CuSiF6·4H2O [P21/c] by r2SCAN+rVV10 → electron DOS mass mde 30 mₑ, CB effective density of states at 300 K 4.2e+21 per cm³, energy distance to the next-lowest conduction band with the same spin orientation 0.00 eV, ΔE from CBM to opposite-spin CBM 3.15 eV, hole density-of-states effective mass 18 mₑ, NV (300 K) 1.9e+21 per cm³
Zr2InN MAX phase by DFT-r2SCAN → resistivity temperature coefficient α at 300 K 0.39 % per K, electrical resistivity at 77 K 4.0 micro-ohm cm, resistivity of a 8 nm nanowire along the most favorable of the three axes at 300 K 48 micro-ohm cm, current-weighted average electron MFP ⟨ℓ⟩ at 300 K 6.6 nm, Drude relaxation time at 300 K 11 fs, electronic thermal conductivity κe at 300 K estimated using the Wiedemann-Franz law 23 W/m·K
CaNiCoC2 [I-4m2] by DFT-PBEsol → volume per atom 11.3 Å³/atom
Ba6N3HBr2 [P-3m1] by r2SCAN+rVV10 → in-plane (ab) hole effective mass 1.9 mₑ, hole eff. mass (c direction) 2.6 mₑ
LaCu2Sn [Pmmn] by DFT-r2SCAN → volume per atom 21.0 Å³/atom
LiZrIrGe [F-43m] by DFT-HSE06 → c44 109.2 GPa, Voigt-Reuss-Hill Poisson ratio ν_VRH 0.290, longitudinal wave velocity of the polycrystalline aggregate 5.248 km/s, polycrystalline shear wave velocity 2.854 km/s, Debye characteristic temperature from elastic data 383.3 K
CdAlBiTe [R3m] by PET-OMAD-S (machine-learned potential) → B0 41 GPa
Ni2Cu3Au4 [I4/mmm], double counting: fixed, bands: pbesol, kelvin: 600 by PBEsol+DMFT at 600 K with a fixed double counting → relative DMFT spectral weight of the magnetic ions at the poorer gap edge (taken as 0 for no gap or a gap set by a wide band) 0.00 %
C7H8Cl2O4 [C2], under an applied pressure of 2 GPa by r2SCAN+D3(BJ)-ATM → volume per atom 9.9 Å³/atom [experimental value: C7H8Cl2O4 (C2) at ambient pressure: volume = 11.42 Å³/atom (100 K, diffraction)]
Sr2Ru3O8 [C2/m] by DFT-HSE06 → computed band gap 1.90 eV
EuCuP [P63/mmc] by DFT-r2SCAN → average phonon frequency of the Eu atoms 94 cm⁻¹, average phonon frequency of the Cu atoms 150 cm⁻¹, average phonon frequency of the P atoms 250 cm⁻¹
Cs3RhCl6 [C2/m] by r2SCAN+rVV10 → energy offset between the first and second valence bands 0.00 eV
Ca2Pt4Zn3Sn [P-4m2] by HISS → DOS within ~0.4 eV of EF 0.275 states/eV per atom
Ti4MnRu3 [P4/mmm] by r2SCAN+Gutzwiller → DFT+Gutzwiller mass renormalization 1.09, Sommerfeld constant per mole of formula units from the Gutzwiller method 8.9 mJ/(mol K²), single-axis root-mean-square local moment of the most magnetic atom in the Gutzwiller approximation 1.69 μ_B
Tm2Pd2Pb [P4/mbm] by DFT-r2SCAN → average Bader volume per Tm atom 15.5 Å³, average Bader volume per Pd atom 23.4 Å³, average Bader volume per Pb atom 29.3 Å³
YCo2RhB2 [Cmmm] by DFT-r2SCAN (remark: metallic, and in good metals electrons carry most of the heat) → K/G 1.65, longitudinal acoustic velocity 6.91 km/s, transverse elastic wave velocity vt 4.00 km/s, vm 4.44 km/s, Debye temperature 585 K, amorphous limit of the lattice thermal conductivity 1.6 W/m·K
Sr3AlAs3 [Cmce] by r2SCAN+rVV10 → vibrational free energy F_vib at T = 50 K 27 meV atom⁻¹, vibrational free energy F_vib at T = 100 K 22 meV atom⁻¹, vibrational free energy F_vib at T = 200 K -1 meV atom⁻¹, vibrational free energy F_vib at T = 298 K -35 meV atom⁻¹, vibrational free energy F_vib at T = 600 K -182 meV atom⁻¹, vibrational free energy F_vib at T = 1000 K -437 meV atom⁻¹
Ba2CaTe3 [P-3m1] by r2SCAN+rVV10 and r2SCAN → wavenumber ν̃ of the most intense IR line 140 cm⁻¹, intensity of the strongest IR band 500 km/mol, total intensity of the IR-active modes 1114 km/mol, highest infrared-active longitudinal optical mode frequency 200 cm⁻¹
RhSbO4 [Cmmm] by DFT-r2SCAN → DOS at the Fermi level 0.057 per eV per atom
BaZnMnSe3 [Cmcm] by r2SCAN+rVV10 → B0 47 GPa
ScZrBi [P4/nmm] by DFT-r2SCAN → ωp (E ∥ a) 3.8 eV, c-axis plasma frequency 1.8 eV
β-germanium(IV) nitride by SCAN → computed band gap 2.63 eV
Mn2AgZn9 [P4/mmm] by DFT-r2SCAN → maximum integrated spin magnetization within an atomic sphere 3.58 μ_B
Na2Ta2SeS3 [P3m1] by DFT-PBEsol → frequency of the lowest Γ-point optical mode (negative values denote imaginary frequencies) 39.25 cm⁻¹